DFT results

Compound, Symmetry, Functional, Result, experimental value
trigonal NZr₆, "P-31m, trigonal", r²SCAN, plasma energy (a) 2.4 eV; plasma energy (c) 2.7 eV, -
Ti5S4, I4/m, r²SCAN, plasma energy 2.4 eV; root mean square Fermi speed 0.19 ×10⁶ m/s; coupling weighted logarithmic mean phonon energy 24 meV; coupling weighted root mean square phonon energy 28 meV; lambda times mean square phonon energy 600 meV²; phonon energy below which half of lambda lies 24 meV, -
YPd2Ge2, I4/mmm, r²SCAN, plasma energy 5.5 eV; root mean square Fermi speed 0.68 ×10⁶ m/s; coupling weighted logarithmic mean phonon energy 11 meV; coupling weighted root mean square phonon energy 15 meV; lambda times mean square phonon energy 110 meV²; phonon energy below which half of lambda lies 11 meV, -
orthorhombic CoSbTe, "Pmn2₁, orthorhombic", r²SCAN, plasma energy 1.9 eV; root mean square Fermi speed 0.38 ×10⁶ m/s; coupling weighted logarithmic mean phonon energy 20 meV; coupling weighted root mean square phonon energy 24 meV; lambda times mean square phonon energy 40 meV²; phonon energy below which half of lambda lies 28 meV, -
W, Im-3m, r²SCAN, plasma energy 7.5 eV; root mean square Fermi speed 0.97 ×10⁶ m/s; states of both spins at Fermi level 0.37 per eV per atom; electron phonon coupling lambda 0.26; transport electron phonon coupling 0.26; phonon energy below which half of the transport coupling lies 20 meV, "plasma energy = 6.2 eV (295 K, Drude fit), electron–phonon coupling constant = 0.28 (bulk value)"
Nb4NiSi, P4/mcc, r²SCAN, plasma energy 2.8 eV; root mean square Fermi speed 0.22 ×10⁶ m/s; states of both spins at Fermi level 0.93 per eV per atom; electron phonon coupling lambda 0.63; transport electron phonon coupling 0.63; phonon energy below which half of the transport coupling lies 18 meV, "electron–phonon coupling constant = 0.6 (by McMillan's formula, from heat capacity)"
tetragonal Ru₂Si₂Y, "I4/mmm, tetragonal", r²SCAN, plasma energy (a) 4.2 eV; plasma energy (c) 5.5 eV, -
Heusler MgPd₂Sb, -, PBEsol + spin-orbit coupling, plasma energy 5.6 eV; root mean square Fermi speed 0.79 ×10⁶ m/s; states of both spins at Fermi level 0.33 per eV per atom; electron phonon coupling lambda 0.68; transport electron phonon coupling 0.81; phonon energy below which half of the transport coupling lies 6.6 meV, "electron–phonon coupling constant = 0.53 (polycrystal, by McMillan's formula, inverted McMillan formula)"
monoclinic As₂Mo, "C2/m, monoclinic", r²SCAN, plasma energy 2.8 eV; root mean square Fermi speed 0.40 ×10⁶ m/s; states of both spins at Fermi level 0.31 per eV per atom; electron phonon coupling lambda 0.44; transport electron phonon coupling 0.43; phonon energy below which half of the transport coupling lies 19 meV, -
hexagonal Ga₃Tb, "P6₃/mmc, hexagonal", r²SCAN, plasma energy 4.6 eV; root mean square Fermi speed 0.79 ×10⁶ m/s; coupling weighted logarithmic mean phonon energy 14 meV; coupling weighted root mean square phonon energy 16 meV; lambda times mean square phonon energy 92 meV²; phonon energy below which half of lambda lies 15 meV, -
hexagonal AsBiHf₄P₂, "P-6m2, hexagonal", PBEsol + spin-orbit coupling, plasma energy (a) 2.3 eV; plasma energy (c) 1.5 eV, -
LuZnSn2, P4/nmm, PBEsol + spin-orbit coupling, plasma energy 5.2 eV; root mean square Fermi speed 0.74 ×10⁶ m/s; states of both spins at Fermi level 0.41 per eV per atom; electron phonon coupling lambda 0.57; transport electron phonon coupling 0.57; phonon energy below which half of the transport coupling lies 9.6 meV, -